At the rMS-RPBEl level, AgBS2 (I-42d) shows a volume of 16 Å³ per atom.

According to GGA-PBEsol, barium disilicide (P4332) has a volume of 25 Å³ per atom. In the lab, BaSi2 (P-3m1) shows a volume of 25.20 Å³/atom (diffraction).

At the r²SCAN level, Ag2LaSi2 (P4/mmm) shows a volume of 20 Å³ per atom. As measured, Ag2LaSi2 (I4/mmm) has a volume of 19.63 Å³/atom (diffraction).

At the MEAM (force field) level, hcp nickel (P63/mmc) ((10-10) in-plane biaxial strain of -3%) shows a volume of 11 Å³ per atom. Experimentally, unstrained Ni (Fm-3m) has a volume of 10.94 Å³/atom (diffraction).